r2SCAN+rVV10 gives SrFe2Se4 in Ama2, No. 40 a ρ of 4.73 g/cm³ and a cohesive energy per atom of 4.16 eV/atom.

DFT (r2SCAN) gives AgMgAuO4 in Imma, No. 74 a formation energy ΔE_cp relative to the most competing phases of 134 meV/atom.

r2SCAN+U gives VMoO3 in R3c, No. 161 a maximum atomic magnetic moment μ_max of 1.63 Bohr magnetons, a magnetisation μ_0M of 0.00 T and an energy change from FM to the most stable non-FM ordering of -93 meV per magnetic atom.

DFT (r2SCAN) gives Li4ZrTiO6 in P2/c, No. 13 a ρ of 3.90 g/cm³, a formation energy ΔE_cp relative to the most competing phases of 15 meV/atom and a cohesive energy per atom of 5.71 eV/atom.

HSE06, of the electrons alone, at long wavelengths gives Rb2NaBiF6 in Fm-3m an optical birefringence of 0.000 and a RI of 1.466.

DFT (r2SCAN) gives NaSnN in P63mc, No. 186 a calculated smallest direct gap of 1.72 eV.

DFT (r2SCAN) gives rock-salt TiN in Fm-3m an electron-phonon resistivity at 300 K of 16.9 μΩ cm. As measured, TiN (Fm-3m) has a resistivity of 25 μΩ cm (bulk).

PBE+D3(BJ) predicts that an atomically thin sheet of 2H-niobium disulphide (2 layers) has a cleavage energy E_cl of 0.54 J/m².

an independent-particle absorption spectrum (r2SCAN+rVV10, shifted to HSE06's gap) predicts that CaCdPCl in P-3m1, No. 164 has a 589 nm birefringence of 0.147, a refractive index at 589 nm of 2.70 and a calculated optical absorption edge minus bandgap of 0.23 eV.

DFT (PBEsol) gives LaH2F in P6/mmm, No. 191 (-1% uniaxial strain along [11-20]) a static ε_r of 14.3.

DFT (PBEsol) gives defect chalcopyrite cadmium gallium selenide (remark: without LO-TO splitting) a highest-frequency Γ mode without LO–TO splitting of 253 cm⁻¹. Measurements on CdGa2Se4 (I-4) find a highest zone-centre phonon of 257 cm⁻¹ (single crystal, room-temperature Raman).

DFT (r2SCAN) gives CaMgIn in P-62m, No. 189 a ρ of 3.62 g/cm³, a formation energy ΔE_cp relative to the most competing phases of 6 meV/atom, a cohesive energy per atom of 2.48 eV/atom and a DOS(E_F) of 0.62 per eV per atom.

DFT (PBE) predicts that BAl2P2As in I-4m2, No. 119 has a V/N of 18.4 Å3/atom.

DFT (r2SCAN) gives Rb2Sr2W3O12 in C2, No. 5 (remark: without LO-TO splitting) a highest-frequency Γ mode without LO–TO splitting of 966 cm⁻¹.

r2SCAN+rVV10 gives NaLiGa2Te4 in C2/c, No. 15 a V/N of 29.9 Å3/atom.

r2SCAN+rVV10 gives lithium tetrafluoroberyllate in Pnma, No. 62 a ρ of 2.64 g/cm³, a formation energy ΔE_cp relative to the most competing phases of -4 meV/atom and a cohesive energy per atom of 4.88 eV/atom.